DFT results

* SrO3 [Aea2]: DFT-r2SCAN largest shear thickness coupling k2 19.6 %, largest clamped film e31f 0.95 C/m², largest harvesting figure 15.0 GPa
* ordered Hf$_{0.25}$Zr$_{0.5}$Ti$_{0.25}$N [C2/m], (010) facet, film 4.7 angstroms in thickness: AM05 (remark: doubtful: it includes the strain energy of another functional's geometry) surface energy 3.06 J/m2
* A15 Ta$_{3}$Ge: DFT-r2SCAN interband ε2 (0.5 eV) 69, interband ε2 (0.75 eV) 44, interband ε2 (1 eV) 28, interband ε2 (1.25 eV) 23, interband ε2 (1.5 eV) 32, interband ε2 (2 eV) 29
* Mo(111) [Im$\bar{3}$m]/Sr$_{3}$As$_{4}$(010) [Fdd2] Schottky contact: r2SCAN+rVV10 with HSE06 band edges (remark: this method failed a lab check: a barrier's change between two metals on one substrate) electron barrier 0.60 eV, hole barrier 0.53 eV
* InSc$_{2}$Se [R3m]: DFT-HSE06 lowest optical phonon at the zone centre (negative if imaginary) 81.48 cm⁻¹
* CrAsSe$_{3}$ [Pnma], 600 K: r2SCAN+rVV10 median free path (heat carriers) 7.0 nm, median speed (heat carriers) 1.7 km/s, median lifetime (heat carriers) 4.0 ps
* Ga$_{2}$Pd$_{6}$Sb [P$\bar{6}$2m]: DFT-r2SCAN (remark: metallic, and in good metals electrons carry most of the heat) bulk over shear modulus 4.60, longitudinal sound speed 4.15 km/s, transverse sound speed 1.70 km/s, mean sound speed 1.93 km/s, Debye temperature 229 K, minimum lattice thermal conductivity 0.67 W/(m K)
* Sr$_{2}$BaSb$_{2}$ [P$\bar{3}$m1]: r2SCAN+rVV10 and r2SCAN electron Frohlich coupling 1.55, electron polaron binding 26 meV, electron polaron mass 0.81 m_e, hole Frohlich coupling 2.02, hole polaron binding 35 meV, hole polaron mass 1.4 m_e
* ordered AlSb$_{0.125}$As$_{0.875}$ [F$\bar{4}$3m], substitutional Mg impurity at the Al site: r2SCAN, against HSE06's band edges defect's acceptor level, above the valence-band top 0.46 eV, defect's deepest level, from the nearer band edge 0.46 eV
* Hg$_{3}$Cs$_{2}$S$_{4}$ [Ibam]: r2SCAN+rVV10 calculated least direct gap with spin-orbit coupling 2.25 eV; vs experimental value: optical gap 2.8 eV (roughly, at an unstated temperature)
* ordered Mg$_{0.5}$Hg$_{0.5}$Te [Pmn2$_{1}$], n-type carriers: HSE06 + spin-orbit coupling Seebeck coefficient at 300 K (doping 1e+18 per cm³) -219 μV/K, Seebeck coefficient at 300 K (doping 1e+19 per cm³) -75 μV/K, Seebeck coefficient at 300 K (doping 1e+20 per cm³) -22 μV/K
* Eu$_{2}$GeB$_{2}$O$_{8}$ [Pbcn]: DFT-r2SCAN quadrupole coupling size (B) 0.513 MHz, highest NQR line (B) 0.263 MHz
* ordered Mg$_{2}$Ge$_{0.5}$Si$_{0.5}$ [P4/mmm], n-type carriers: HSE06 + spin-orbit coupling Seebeck coefficient at 900 K (doping 1e+18 per cm³) -34 μV/K, Seebeck coefficient at 900 K (doping 1e+19 per cm³) -220 μV/K, Seebeck coefficient at 900 K (doping 1e+20 per cm³) -200 μV/K
* Sc4Rh2Pd [R-3m], (01-12) surface, ending in Pd over 2 Sc: DFT-r2SCAN work function 3.47 eV
* LiMgPS4 [I-4]: DFT-HSE06 calculated band gap 3.86 eV
* Ta6WFe5 [Cmmm]: DFT-r2SCAN magnetisation 0.29 T, spin polarisation at Fermi level 37 %